Calculated properties

compound	space group	system	measured	theory	atomic volume [Å³/atom]
NiAs-type TiSe	P63/mmc	-1% biaxial strain in the (11-20) plane	unstrained TiSe (P63/mmc): volume 17.06 Å³/atom (diffraction)	LDA	16.0
Pb3SeSn2Te4	I4/mmm	-	-	GGA-PBEsol	31.5
Ac2O2Se	P-3m1	-	-	r2SCAN+rVV10	22.9
Ag2La2SiSn	P3m1	-	-	r²SCAN	25.3